DFT results

K3Na3MnBr8 in R-3m by r²SCAN+U+rVV10 -> 3p-projected electron count per K site in the occupied bands 6.0, K 3p-band center vs. VBM (occupied states) -12.21 eV, 3d-projected electron count per Mn site in the occupied bands 5.2, Mn 3d-band center vs. VBM (occupied states) -2.99 eV, 4p-projected electron count per Br site in the occupied bands 5.7, Br 4p-band center vs. VBM (occupied states) -1.45 eV
Tb4Sb3 in I-43d by r²SCAN+rVV10 -> compression modulus 74 GPa
amorphous Si62Al26Li12 oxide by r²SCAN+rVV10 (remark: a learned potential made the glass) -> vibrational specific heat (harmonic, T = 500 K) 1.02 J g⁻¹ K⁻¹, vibrational specific heat (harmonic, T = 600 K) 1.09 J g⁻¹ K⁻¹
A15 Nb3Sn in Pm-3n, +0.8% uniaxial strain along [001] by HISS -> atomic volume 18.3 Å^3/atom [experiment: unstrained Nb3Sn (Pm-3n): volume 18.42 Å³/atom (diffraction)]
amorphous Ge6Te60Se34 by r²SCAN+rVV10 (remark: a learned potential made the glass; this method failed its lab check; its conductivities tend to be low) -> Allen-Feldman thermal conductivity at 300 K 0.131 W/mK, 300 K thermal diffusivity 0.112 mm²/s
LaOs2 in P63/mmc by GGA-PBE -> atomic volume 19.4 Å^3/atom [experiment: LaOs2 (Fd-3m): volume 19.29 Å³/atom (diffraction)]
Sr2CaWO6 in P21/c, Ca_Sr, in the growth environment that most promotes this defect by r²SCAN with HSE06 band edges (remark: further charges may be stable) -> formation energy (E_F = E_g/2) 0.17 eV
Mg5Pd6Si in Cmmm by r²SCAN -> optical dielectric constant (real part, 633 nm) -8.4, dielectric loss factor ε″ at 633 nm wavelength 6.3
Cs4BeBi2 in R-3m by r²SCAN+rVV10 -> in-plane (ab) hole effective mass 1.9 m_e, c-axis hole mass m_h,c 1.5 m_e
CaTi(BO3)2 in R-3, 600 K by r²SCAN -> κ_L 4.6 W/mK, lattice thermal conductivity without isotope scattering 4.7 W/mK, lattice thermal conductivity κ_L for 100 nm grains 3.9 W/mK, phononic thermal diffusivity 1.4 mm²/s, C_V per unit volume 3.36 MJ/(m³ K), mode-heat-capacity-weighted average anharmonic linewidth as a percentage of frequency 3.2
zinc selenide in R3m, under biaxial strain of -2% in the (0001) plane by GGA-PBEsol -> lowest optical-branch frequency at the BZ center (negative for an imaginary mode) 41.76 1/cm
TaVFe2Sb2 in Pm by r²SCAN -> G-modulus 76.7 GPa, Young's modulus (Y) 193 GPa, Poisson's ratio σ 0.26, D_calc 9.70 g/cm³, B 132 GPa, universal anisotropy factor A_U 0.45